DFT results

crystal  symmetry  system  method  remark  result  lab value
tetragonal PdAlCrO<sub>6</sub>  P4<sub>2</sub>nm  -  r2SCAN  -  average on-site force constant of Pd 614 N/m; average on-site force constant of Al 273 N/m; average on-site force constant of Cr 371 N/m; average on-site force constant of O 262 N/m  -
filled skutterudite CeFe4P12  No. 204  r2SCAN-optimized structure  PBEsol with its own U and V  -  calculated E<sub>gap</sub> 0.27 eV  band gap = 0.1 eV (filled skutterudite, NMR)
tetragonal MoPd<sub>6</sub>In  P4/mmm  -  r2SCAN  -  shear modulus 76.3 GPa; Young's modulus 201 GPa; negative ratio of transverse to axial strain 0.32; density ρ 11.4 g cm⁻³; hydrostatic bulk modulus 184 GPa; elastic anisotropy index Aᵁ 0.26  -
monoclinic zirconium oxide  -  (N<sub>O</sub>–Nb<sub>Zr</sub>) defect complex  PBE0  N_O–Nb_Zr(+6) may not be converged; N_O–Nb_Zr(+5) may not be converged  charge-state transition level (+6/+5) referenced to the VBM 1.35 eV  -
orthorhombic YMoN<sub>3</sub>  Cmcm  -  r2SCAN  -  avg. Bader charge (Y) 2.14 e; avg. Bader charge (Mo) 2.22 e; avg. Bader charge (N) -1.45 e  -
orthorhombic Nb<sub>5</sub>Mo<sub>3</sub>  Cmmm  on the lattice of V5Mo3  r2SCAN  -  resistivity ρ at 300 K 4.0 μΩ·cm  -
monoclinic CaLa<sub>2</sub>FeO<sub>6</sub>  C2/m  -  r²SCAN+U  -  shortest Fe–O bond length 1.86 Å; shortest Ca–O bond length 2.25 Å; shortest La–O bond length 2.30 Å  -
KBiP2S7  No. 14  -  r²SCAN shifted to the HSE06 gap + SOC  -  refractive index n at 11° from [100] (λ = 589 nm) 2.66; real part of the refractive index for E ∥ b at 589 nm 2.74; n (λ = 589 nm, E at 11° to c) 2.87  -
tetragonal Ti<sub>4</sub>Ag  I4/mmm  -  r2SCAN  -  DOS within ~0.4 eV of E<sub>F</sub> 1.109 states/eV per atom  -
In2GeS  I-42d  -  r²SCANh  -  calculated E<sub>gap</sub> 0.80 eV  -
monoclinic AuZrPO<sub>5</sub>  C2/c  -  r2SCAN  -  density ρ 5.970 g cm⁻³; average nearest-neighbor distance 1.730 Å; a-axis lattice constant 7.532 Å; cell length b 8.460 Å; c 7.818 Å; cell angle beta (conventional cell) 116.9 °  -
In3SbAs2  Cmc21  -  the study of doping limits (r²SCAN+rVV10, against HSE06's band edges)  -  lowest Fermi level attainable by p-type doping, referenced to the VBM -0.74 eV; n-type doping limit below the CBM -0.96 eV  -
tetragonal W<sub>8</sub>Al<sub>3</sub>B  P422  -  BLYP  doubtful: it includes the strain energy of another functional's geometry  formation energy 0.15 eV per atom  -
monoclinic Zr<sub>4</sub>Pd<sub>2</sub>In<sub>5</sub>  P2/m  -  r2SCAN  -  d<sub>NN</sub>(Pd–Pd) 2.75 Å; shortest Zr–Pd bond length 2.81 Å; shortest Pd–In bond length 2.83 Å; d<sub>NN</sub>(In–In) 2.95 Å  -
CsNaPtCl6  P312  -  r²SCAN+rVV10  -  formation energy -1.40 eV per atom  -
trigonal CaLa<sub>2</sub>Se<sub>3</sub>  P-3m1  -  r²SCAN+rVV10  -  formation energy -2.27 eV per atom  -
glassy O-Zn-Sn (20 at.% Zn and 20 at.% Sn, balance O)  -  Mg<sub>Zn</sub> center, mean over sites  HSE06  this method missed its lab check; a learned potential made the glass; only 3 of 6 sites gave a value  unrelaxed charge transition level from E<sub>VBM</sub>, +1 → 0 in the +1 geometry 2.05 eV; vertical charge transition level below the CBM, charge +1 to 0 0.50 eV  -
tetragonal ScVGe  P4/nmm  -  r2SCAN  -  colour parameter L* 77; redness (a*) 1; b* value -2; CIELAB chroma C* 3  -
C8H6N2O2S4  P-1  -  HSE06+D3  -  volume per atom 12.8 A^3/atom  volume = 12.81 Å³/atom (298 K, diffraction)
tetragonal Na<sub>2</sub>NbF<sub>6</sub>  P4<sub>2</sub>/mnm  -  r2SCAN  -  formation energy -3.21 eV per atom  -
tetragonal CaY<sub>2</sub>CSb  P4/mmm  -  r2SCAN  -  shortest Y–C bond length 2.44 Å; shortest Ca–C bond length 2.48 Å; shortest Ca–Sb bond length 3.44 Å  -
tetragonal FeVAsO<sub>6</sub>  P4<sub>2</sub>nm  at 600 K  r²SCAN+U  -  50% thermal conductivity accumulation frequency at 100 nm grain size 125 cm^-1; 90% thermal conductivity accumulation frequency at 100 nm grain size 311 cm^-1  -
CaNi2Ge2  I4/mmm  -  r2SCAN  -  mean atoms-in-molecules (AIM) basin volume for Ca 13.2 Å3; mean atoms-in-molecules (AIM) basin volume for Ni 14.6 Å3; mean atoms-in-molecules (AIM) basin volume for Ge 19.7 Å3  -
chalcopyrite zinc tin diphosphide  -  -  r2SCAN  -  energy spacing of the two uppermost valence bands 0.00 eV  -
monoclinic AgSnAsSe<sub>3</sub>  P2<sub>1</sub>/m  -  r²SCAN+rVV10  -  elastic modulus c<sub>44</sub> 19.8 GPa; elastic modulus c<sub>55</sub> 12.0 GPa; elastic modulus c<sub>66</sub> 35.9 GPa; elastic modulus c<sub>15</sub> -10.7 GPa; elastic modulus c<sub>25</sub> -3.5 GPa; elastic modulus c<sub>35</sub> -6.4 GPa  -
LaPd<sub>3</sub>(110)/cubic ZnS(110)  -  -  r²SCAN+rVV10  -  shortest distance across the interface 2.34 Å; interface dipole -0.727 eV  -
trigonal CuMgF<sub>6</sub>  P312  -  r2SCAN  -  onset of opposite-spin states below the top of the valence band 0.27 eV; CBM offset between the two spin channels 0.60 eV  -
trigonal NiVAsO<sub>6</sub>  P-31c  -  r²SCAN+U  -  calculated E<sub>gap</sub> 1.58 eV  -
triclinic Li<sub>3</sub>Nb<sub>4</sub>O<sub>12</sub>  P1  V<sub>Li</sub> (q = 0) center, site 1a at 0.73 0.77 0.74, Li-rich  r2SCAN  -  formation energy before relaxation 5.76 eV; Δμ<sub>tot</sub> 1 μB  -
monoclinic Na(CH<sub>4</sub>ON<sub>2</sub>)Cl·H<sub>2</sub>O  C2  -  r2SCAN  -  index of refraction (polarization at polar angle 24° from z, azimuth 180° from x) 1.488; refractive index for polarisation parallel to the b-axis 1.504; index of refraction (polarization at polar angle 66° from z, azimuth 0° from x) 1.568  -
tetragonal Zn<sub>2</sub>GeTe<sub>4</sub>  I-42m  -  r²SCAN and r²SCAN+rVV10  -  n (E ⊥ c) 3.066; refractive index for polarisation parallel to the c-axis 3.138  -
monoclinic InSeS  P2<sub>1</sub>/c  -  r²SCAN+rVV10  -  n-type DOS effective mass 1.0 m₀; N<sub>c</sub> at 300 K 2.7e+19 per cm³; spacing of the two lowest CBs 0.45 eV; m<sub>h</sub>* 1.1 m₀; hole DOS mass m<sub>dh</sub> 2.4 m₀; effective density of states in the valence band at 300 K 9.1e+19 per cm³  -